Simulation summary

NaCl-type praseodymium monophosphide by r2SCAN+rVV10 => V/N 26.3 Å^3/atom [observed: volume 25.78 Å³/atom (diffraction)]
Li6Ba2Au in P4mm by r2SCAN+rVV10 => mass per unit volume 3.26 g/cm^3, cohesive energy per atom 2.13 eV/atom, D(E$_F$) 0.64 per eV per atom
ordered Cs$_{0.5}$Li$_{0.5}$O in Cmcm, No. 63 by HSE06 => calculated band gap E$_g$ 3.90 eV
alpha-titanous chloride, sheet, 2 layers by PBE+D3(BJ) => cleavage energy E$_{cl}$ 0.24 J/m²
RbNaMo3O10 in Pnma by HSE06 => calculated direct band gap 4.46 eV
PbHfCl$_6$ in P-31c, No. 163 by HSE06 => calculated direct band gap 4.43 eV
alpha-Al2O3 in R-3c by r²SCAN => ε(0) 9.9 [observed: static permittivity 9.8 (α, corundum)]
cubic Laves phase ThOs$_2$ by PBE => V/N 19.2 Å^3/atom [observed: volume 19.13 Å³/atom (diffraction)]
PtSnSe in Pca2$_1$, No. 29 by r²SCAN => off-diagonal fraction κ$_{OD}$/κ$_L$ at 300 K (BTE, r2SCAN) 1 %, ratio of the largest to the smallest principal lattice thermal conductivity at 300 K calculated with r2SCAN 1.3, lowest directional κ$_L$ at 300 K (r2SCAN) 8.50 W m-1 K-1, mean fractional phonon linewidth ⟨Γ/ω⟩ at T = 300 K from r²SCAN 0.4 %, κ$_L$ along the highest-κ direction at 300 K (r2SCAN, BTE) 11.01 W m-1 K-1, phonon MFP at 50% of cumulative κ$_L$ at 300 K from the Boltzmann transport equation with r2SCAN 114.3 nm
zinc-blende aluminium arsenide by PBEsol => incompressibility 72 GPa [observed: bulk modulus 77 GPa (zincblende)]
AgNbMoO6 in Cm by an independent-particle absorption spectrum (r2SCAN, shifted to HSE06's gap) => Δn at 589 nm 0.417, optical constant n at 589 nm 2.48, calculated energy of the absorption threshold above the fundamental gap 0.16 eV
bismuth orthophosphate in P2$_1$/m, No. 11 by r2SCAN, of the electrons alone, at long wavelengths => Δn 0.109, refractive index 1.959
SnBO3 in R-3 by r²SCAN => mass per unit volume 4.97 g/cm^3, E$_{compound}$ − E$_{competing}$ phases 60 meV/atom, cohesive energy per atom 5.66 eV/atom
ordered CrCl$_{1.5}$Br$_{1.5}$ in R3, No. 146, sheet, 2 layers by rev-vdW-DF2 => cleavage energy E$_{cl}$ 0.24 J/m²
RbZnIn$_2$P$_3$ in P4$_2$/mmc, No. 131 by r²SCAN => net spin moment 0.00 μB/atom
SrRu$_2$O$_6$ in P-31m, No. 162, u: 5.0, j: 0.89, double counting: following, kelvin: 600 by PBEsol+DMFT at 600 K with U = 5 eV and J = 0.89 eV, paramagnetic => E$_g$ (DMFT, paramagnetic) 1.1 eV, maximum single-axis long-lived local moment of the paramagnetic phase from DMFT 2.5 μB, maximum instantaneous local moment along a single axis (DMFT) 2.78 μB [observed: SrRu2O6 (P-31m): band gap 0.4 eV (single crystal, 10 K, Ru L3 RIXS)]